Simulation summary

- Na5V3F14 (Cccm, #66): r2SCAN+U and HSE06 (remark: has imaginary modes) high-frequency dielectric constant 2.09, index of refraction 1.44, birefringence Δn 0.004, sub-bandgap reflectance 0.033, electronic polarizability 17.4 Å³ per formula unit, highest infrared-active longitudinal optical mode frequency 650 1/cm
- AlTaNi2 (P4/mmm, #123): DFT-PBEsol V/N 12.7 Å3/atom
- Sr2CuO2Br2 (I4/mmm, #139): PBE0 site-resolved spin magnetic moment of Cu 0.68 μ_B
- Mn2Pd7Sn3 (I4/mmm, #139): DFT-r2SCAN ρ 10.32 g/cm3, decomposition energy ΔEd (compound minus competing phases) 19 meV/atom, cohesive energy of the solid 4.26 eV per atom, N(EF) 0.38 per eV per atom
- zinc-blende ZnS (F-43m, #216), ε_biax = -0.5% in the (111) plane: DFT-r2SCAN V/N 19.4 Å3/atom; vs measured: unstrained ZnS (F-43m): volume 19.09 Å³/atom (diffraction)
- CrMnIr6 (P-6m2, #187): DFT-r2SCAN elastic modulus c11 545 GPa, elastic modulus c12 175 GPa, elastic modulus c13 164 GPa, elastic modulus c33 545 GPa, elastic modulus c44 117 GPa
- CuHg2InSe4 (I-42m, #121), temperature: 300: Boltzmann equation in r2SCAN (remark: without scattering by electrons) κl,avg (300 K, phonon BTE, r2SCAN) 1.22 W/(m K), 300 K lattice thermal conductivity (LTC) in the lowest-κ direction from r2SCAN Boltzmann transport calculations 0.94 W/(m K), anisotropy factor κ_lat(max)/κ_lat(min) at T = 300 K from the BTE with the r2SCAN meta-GGA 1.46
- YMn2H6 (F-43m, #216): DFT-r2SCAN shear modulus 57.1 GPa, modulus of elasticity 143 GPa
- Ba4Al5 (P6_3/mmc, #194): DFT-r2SCAN combined compliance S11 + S12 (0 K) 15.4 1/TPa, elastic compliance constant s13 at T = 0 K -4.02 1/TPa, elastic compliance constant s33 at T = 0 K 20.3 1/TPa
- Ca2Pt5Ag5 (Pmmm, #47): DFT-r2SCAN N(EF) 0.32 per eV per atom
- MnAlO3 (P-1): r2SCAN+U Mn root mean square displacement (1D RMSD) at 298 K 0.058 Å, Al root mean square displacement (1D RMSD) at 298 K 0.058 Å, O root mean square displacement (1D RMSD) at 298 K 0.065 Å
- BaVF6 (C2/m, #12): r2SCAN+U net spin moment 0.12 μ_B/atom
- Li2Cu2(SO4)3 (C2/c, #15): r2SCAN+U EFG tensor eigenvalue Vzz for Li 0.067 ×10²¹ V/m², Li quadrupolar asymmetry parameter ηQ 0.91, absolute value of the nuclear quadrupole coupling constant of lithium 0.065 MHz, highest pure quadrupole resonance frequency of lithium 0.037 MHz, EFG tensor eigenvalue Vzz for Cu -23.0 ×10²¹ V/m², Cu quadrupolar asymmetry parameter ηQ 0.18
- TbSeBr (Pmmn, #59): r2SCAN+rVV10 EFG tensor eigenvalue Vzz for Se 2.06 ×10²¹ V/m², Se quadrupolar asymmetry parameter ηQ 0.49, EFG tensor eigenvalue Vzz for Br -8.44 ×10²¹ V/m², Br quadrupolar asymmetry parameter ηQ 0.36, absolute value of the nuclear quadrupole coupling constant of bromine 63.0 MHz, highest pure quadrupole resonance frequency of bromine 32.1 MHz
- WPt4 (I4/m), (110) surface, 13.2 Å film: r2SCAN+D3(BJ)-ATM+SOC density of states within about 0.2 eV of the Fermi energy 0.783 states/eV per atom
- KFeSe2 (C2/c, #15): DFT-r2SCAN antiferromagnetic transition temperature 354 K, molecular-field ordering temperature 1790 K, TCW -2040 K, magnon bandwidth 216 meV, maximum magnon velocity 93 km/s, minimum spin-wave velocity 8.8 km/s; vs measured: Néel temperature 310 K